Computed values

With MACE-MPA-0 (machine-learned potential), we obtain for Mo12RhPb3 in Fm-3 a bulk modulus B of 241 GPa.
With r2SCAN, we obtain for A15 Ta3Pt a formation enthalpy of -0.46 eV per atom.
Calculations on ordered Cd0.5Zn0.5Se in No. 115 with r2SCAN yield a magnetic moment of 0.00 Bohr magnetons per atom.
With r2SCAN, we obtain for HfTiAs2 in P-3m1 a color coordinate L* of 74, an a* (CIELAB colour) of 0.00, a CIELAB yellow-blue coordinate b* of 6 and a metric chroma C*_ab of 6.
Calculations on a 2D sheet of ZrMo2Se4Te2 in No. 8 (thickness 1 layer) with r²SCAN+D3(BJ) yield a cleaving energy of 0.42 J m-2.
With PBEsol, we obtain for Mg2LaNbO6 in I4/m (remark: without LO-TO splitting) a highest Γ-point phonon frequency of 862 1/cm.
Calculations on the RbDyO2(0001)/rhombohedral InSe(0001) interface with r²SCAN+rVV10 yield a work per unit area to separate the interface into two free surfaces of 0.29 J m-2, a minimum atom–atom distance between film and substrate of 3.62 Å and an interface dipole potential of -2.60 eV.
Calculations on wurtzite-derived magnesium germanium nitride with r2SCAN yield a magnetic moment of 0.00 Bohr magnetons per atom.
With r2SCAN, we obtain for TiAgIn2 in P4/mmm a Ti 3d orbital occupancy per atom of 3.0, a centroid of the occupied Ti 3d PDOS (E_F = 0) of -1.21 eV, an Ag 4d orbital occupancy per atom of 9.7, a centroid of the occupied Ag 4d PDOS (E_F = 0) of -5.25 eV, an In 5s orbital occupancy per atom of 1.2 and a centroid of the occupied In 5s PDOS (E_F = 0) of -5.99 eV.
Calculations on zinc chromite in No. 227 with revPBE yield a formation enthalpy of -1.75 eV per atom. In experiments on it, the formation enthalpy is -1539 kJ/mol (third-law analysis of published high-temperature equilibria).
With r²SCAN+U, we obtain for NaMoP2O7 in No. 14 an energy above hull (E_hull) of 0.0 meV per atom and a density of 3.53 g/cm³.
Calculations on C22H24N4O8 in P-1 with r²SCAN+rVV10 shifted to the HSE06 gap yield a refractive index at 589 nm at 45° to the c axis of 1.56, an index of refraction at 36° to the b-axis for a wavelength of 589 nm of 1.97 and an index of refraction at 50° to the a-axis for a wavelength of 589 nm of 2.07.
Calculations on PuRuAsH2 in No. 63 with r2SCAN yield an interband ε_2 averaged over 800–2500 nm of 27.
Calculations on HfAgSi in P-6m2 with r2SCAN yield an electric field gradient V_zz at Si of 2.98 ×10²¹ V/m² and a η_Q(Si) of 0.00.
With r2SCAN, we obtain for Hf2NbC3 in P-3m1 an a-axis resistivity at 300 K of 27 uOhm cm and a c-axis resistivity at 300 K of 26 uOhm cm.
Calculations on the lanthanum titanium rhodium arsenide La2TiRh4As3 in No. 115 with r2SCAN yield a Rh 4d orbital occupancy per atom of 8.3, a centroid of the occupied Rh 4d PDOS (E_F = 0) of -2.98 eV, an As 4s orbital occupancy per atom of 1.5, a centroid of the occupied As 4s PDOS (E_F = 0) of -11.97 eV, an As 4p orbital occupancy per atom of 3.5 and a centroid of the occupied As 4p PDOS (E_F = 0) of -4.28 eV.